Simulation summary

- B3 AlP, biaxially strained by +1% in the (001) plane: WC theoretical smallest direct gap 3.001 eV [experiment: unstrained AlP (F-43m): smallest direct gap = 3.6 eV (298 K, at zone centre)]
- orthorhombic HgWO4 (space group Pnc2): r²SCANh average volume per atom 13 Å3/atom [experiment: HgWO4 (C2/c): volume = 13.47 Å³/atom (295 K, diffraction)]
- tetragonal ordered Cd0.5Zn0.5S (space group P-4m2), using the CdZnSe2 cell parameters: PBE direction-averaged hole mass mh (harmonic mean) 0.303 m₀
- antifluorite K2Se: vdW-DF-C09 theoretical band gap Eg 2.2 eV
- triclinic Na11HgMo4F22 (space group P1): r²SCAN+U site magnetic moment (max.) 1.94 μB, saturation magnetization 0.00 T, magnetic energy difference ΔE = E_other − EFM (lowest-energy other order) -50 meV per magnetic atom
- Sr2CaBN3 (space group P4/mmm): r2SCAN crystal density 3.85 g cm⁻³, E_hull (compound itself excluded from the hull) 18 meV atom⁻¹, energy of cohesion 4.89 eV per atom
- orthorhombic VRhP (space group Pnma): PBE crystal density 7.75 g cm⁻³, E_hull (compound itself excluded from the hull) -3 meV atom⁻¹, energy of cohesion 5.66 eV per atom, total DOS at the Fermi energy 0.34 per eV per atom
- LiFeNbO4 (space group Imma), no spin: PBE (remark: doubtful: the gap is so narrow that the bands may be crossed or inverted) theoretical smallest direct gap 0.096 eV